Simulation summary

Cr2 La2 O7 Sr1 (#139) by DFT-HSE06 -> calculated smallest direct gap 3.45 eV
La4 Ni1 O8 (#65) by DFT-PBEsol -> cell volume per atom 13.4 Å3/atom
F10 Mn1 Sr4 (#87) by r²SCAN+U -> gravimetric heat capacity at constant volume (298 K) 0.567 J g⁻¹ K⁻¹
Al1 Bi1 Pt2 Zr2 (#43), Ag(Pt) defect, 1 out of 8 by MACE-MPA-0 (machine-learned potential) -> energy of substitution 2.79 eV
CaNiZn (Imma) by DFT-r2SCAN -> mean net atomic charge of Ca from Bader analysis 1.27 e, mean net atomic charge of Ni from Bader analysis -0.79 e, mean net atomic charge of Zn from Bader analysis -0.47 e
Mg1 Se3 Zn2 (#9), temperature: 600 K by DFT-r2SCAN -> phonon frequency below which 50% of the heat is carried for a grain size of 100 nm 50 cm⁻¹, phonon frequency below which 90% of the heat is carried for a grain size of 100 nm 106 cm⁻¹
FrIF2 (R-3m) by DFT-r2SCAN -> main component V_zz of the EFG tensor at F 16.3 ×10²¹ V/m², electric field gradient asymmetry η at the fluorine nucleus 0.00
C1 Zr2 (#164) by DFT-r2SCAN -> modulus of rigidity (G) 51 GPa
ordered GeTe0.8Se0.2 (#12), (11-1) slab, terminated by a half layer of Ge, with Te, Ge and Se beneath, from the bulk band edges by DFT-HSE06 -> CBM depth below vacuum 3.96 eV
As1 Fe1 Pd1 (#6) by DFT-r2SCAN -> formation energy -0.09 eV atom⁻¹
Br2 Cl1 I1 (#12), +3% isotropic strain within the (001) plane by r²SCAN+D3(BJ) (remark: doubtful: it relaxed to a cell whose proportions differ from the given one's by over 8%) -> lowest ω_opt(Γ) (< 0 if imaginary) 16.77 cm⁻¹
Ba1 I6 O18 Zr1 (#2) by DFT-r2SCAN -> mean net atomic charge of Ba from Bader analysis 1.71 e, mean net atomic charge of Zr from Bader analysis 2.76 e, mean net atomic charge of I from Bader analysis 2.72 e, mean net atomic charge of O from Bader analysis -1.15 e
As1 Ge1 In1 S1 (#156) by r²SCAN+rVV10 and r²SCAN -> centre wavenumber of the strongest Raman band 141 cm⁻¹, Raman peak area percent (strongest line) 46, scattering efficiency of the strongest Raman line 12000 ×10⁻⁹ per cm per sr, Raman scattering efficiency dS/dΩ summed over all modes 25000 ×10⁻⁹ per cm per sr, average electronic dielectric constant 9.13
Ir3 Mo1 (#63) by SevenNet-l3i5 (machine-learned potential) -> cell volume per atom 14.7 Å3/atom [experiment: Ir3 Mo1 (P63/mmc): volume 14.29 Å³/atom (diffraction)]
largely disordered Y3Sc on amorphous Al2O3 with 7 O/nm² between them by r²SCAN with HSE06 band edges (remark: a learned potential made the glass; doubtful) -> Schottky barrier to the valence band 5.12 eV
K1 Mo2 O8 Sc1 (#164), (10-10) slab, terminated by O (out of MoO2), with MoO (out of MoO2) and 2 O beneath, from the bulk band edges by DFT-r2SCAN -> surface ionisation energy 9.44 eV
Ag1 Rb1 Te3 Th1 (#63) by r²SCAN+rVV10 -> energy above hull (E_hull) 0.0 meV atom⁻¹, cohesive energy of the solid 4.16 eV atom⁻¹, density 6.40 g/cc, formation enthalpy with spin-orbit coupling -1.180 eV atom⁻¹
cubic ZrO2(110) (distorted by relaxation)/bcc Nb(110) by r²SCAN+rVV10 (remark: an idealized interface; this method failed its lab check) -> inverse interfacial capacitance density at fixed ionic positions -2.2 m²/F, ΔEOT (frozen ions) -0.8 Å
ordered Mg0.8Cd0.2S (#119), V(Mg) defect, site multiplicity 4, Wyckoff letter e, coordinates 0 0 0.4 by r²SCAN with HSE06 band edges (remark: further charges may be stable) -> E_ZPL (electron capture, initial charge -1) 1.61 eV, relaxation energy E_rel (electron capture, initial charge -1) 0.61 eV, mean phonon energy ħω for electron capture at q = -1 37 meV, Huang–Rhys factor S (lower bound, electron capture, q = -1) 16.2, classical electron capture barrier for charge state -1 0.42 eV, luminescence band maximum for radiative capture of an electron by the defect with charge -1 1.01 eV
Ba1 Na2 O4 Si1 (#121) by DFT-r2SCAN -> energy above hull (E_hull) 32 meV atom⁻¹, cohesive energy of the solid 5.20 eV atom⁻¹, density 4.07 g/cc
Pb1 Se1 (#63), Tl(i) defect by a hydrogen-like model (on r²SCAN+rVV10's band mass) (remark: a hydrogen-like estimate) -> E_C − E_D (HSE06) 0.00 eV
Bi4 Sb1 Sc1 Te9 (#8), 2D sheet, 1L nanosheet by SevenNet-l3i5+D3(BJ) (machine-learned potential) -> energy of cleavage 0.44 J m⁻²
Ga1 Si3 Ti2 (#5) by DFT-r2SCAN -> cell volume per atom 14.6 Å3/atom
Bi4 Ge1 S7 (#8) by r²SCAN+rVV10 -> occupation n_3p per S atom 4.6, VBM-referenced center of mass of the occupied S 3p partial DOS -2.76 eV
olivine-type MgAl2S4 by DFT-r2SCAN -> dimensionless Fröhlich coupling strength for electrons 1.36, stabilisation energy of the electron polaron 72 meV, electron polaron effective mass 0.85 m₀, hole Fröhlich parameter α_h 2.17, h⁺ polaron binding energy 118 meV, polaronic hole mass 2.5 m₀
La0.5Y0.5InO3/PbHf0.75Ti0.25O3 on La0.5Y0.5InO3(001) by a dielectric-dependent hybrid+SOC -> band offset VBM(La0.5Y0.5InO3) − VBM(PbHf0.75Ti0.25O3) -0.600 eV, calculated bandgap of La0.5Y0.5InO3 4.759 eV, calculated bandgap of PbHf0.75Ti0.25O3 3.253 eV
Tl3 Yb1, film with its surfaces parallel to the (111) planes, thickness of about 8 Å, with substitution of the outermost Tl by Pb by DFT-PBEsol (remark: doubtful) -> DOS near E_F (about ±0.2 eV) 0.222 states/eV per atom
Ir1 Ni3 (#123), (110) slab, 11.0-Å-thick slab by DFT-r2SCAN -> calculated energy band gap 0.00 eV
ordered Hf0.75Ti0.25Rh (#123) by DFT-r2SCAN -> reflectivity (450 nm) 38 %, reflectivity (550 nm) 37 %, reflectivity (633 nm) 49 %, reflectivity (650 nm) 50 %
Ni1 Pd3 Zn12 (#123) by DFT-r2SCAN (remark: metallic, and in good metals electrons carry most of the heat) -> ratio of bulk modulus to shear modulus 3.29, longitudinal speed of sound 4.57 km/s, S-wave velocity V_S 2.13 km/s, v_m 2.39 km/s, T_Debye 299 K, κ_ph,min 0.86 W m⁻¹ K⁻¹
Co1 H1 Li1 O5 S1 (#14) by r²SCAN+U -> occupation n_3d per Co atom 7.2, VBM-referenced center of mass of the occupied Co 3d partial DOS -2.35 eV, occupation n_1s per H atom 0.3, VBM-referenced center of mass of the occupied H 1s partial DOS -6.40 eV, occupation n_3p per S atom 1.2, VBM-referenced center of mass of the occupied S 3p partial DOS -7.35 eV
Sc2Ni3Si (P63/mmc) by DFT-r2SCAN -> absorptive part of the interband relative permittivity at 0.5 eV 82, absorptive part of the interband relative permittivity at 0.75 eV 51, absorptive part of the interband relative permittivity at 1 eV 38, absorptive part of the interband relative permittivity at 1.25 eV 30, absorptive part of the interband relative permittivity at 1.5 eV 27, absorptive part of the interband relative permittivity at 2 eV 20